η-carbide Fe2W4C by DFT (r2SCAN) → magnetisation 0.54 T, spin polarisation at Fermi level -17 %
Ti3MnFe2 [P4/mmm] by DFT (r2SCAN) → magnetisation 0.093 T, spin polarisation at Fermi level -53 %
WFr2F6 [I4/mmm, #139] by r2SCAN+U → magnetisation 0.11 T
TiTlRb2Cl6 [Pmmn, #59] by r2SCAN+U+rVV10 → magnetisation 0.036 T
NiEuOSe [P4/nmm, #129] by DFT (r2SCAN) → magnetisation 0.85 T, spin polarisation at Fermi level 93 %
PuGd2O6 [P-3m1, #164] by DFT (r2SCAN) → magnetisation 1.59 T
NpAgLi2S4 [P2/m, #10] by DFT (r2SCAN) → magnetisation 0.15 T, spin polarisation at Fermi level 58 %
NiNb3N [Cmcm, #63] by DFT (r2SCAN) → magnetisation 0.056 T, spin polarisation at Fermi level -1 %
Ni12Ti [I4/mmm, #139] by DFT (r2SCAN) → magnetisation 0.49 T, spin polarisation at Fermi level -68 %
CeSeS [Immm, #71] by DFT (r2SCAN) → magnetisation 0.12 T, spin polarisation at Fermi level 96 %
Ni2Fe [I4/mmm, #139] by DFT (r2SCAN) → magnetisation 1.50 T, spin polarisation at Fermi level -55 % [experiment: Ni2Fe (alloy, Fm-3m): saturation moment per atom = 1.444 μB (2 K, SQUID)]
Sn3Gd5 [P63/mcm, #193] by DFT (r2SCAN) → magnetisation 1.87 T, spin polarisation at Fermi level 82 %
NpHTeI [R3m] by r2SCAN+rVV10 → magnetisation 0.33 T, spin polarisation at Fermi level 96 %
TaNiSr4O8 [Cmmm, #65] by r2SCAN+U → magnetisation 0.060 T
Lu4Os7Ge6 [Im-3m] by DFT (r2SCAN) → magnetisation 0.062 T, spin polarisation at Fermi level -13 %
Pu3Mn2N6 [I4/mmm, #139] by DFT (r2SCAN) → magnetisation 0.099 T, spin polarisation at Fermi level -76 %
RhMoV14 [P4/mmm, #123] by DFT (r2SCAN) → magnetisation 0.086 T, spin polarisation at Fermi level -18 %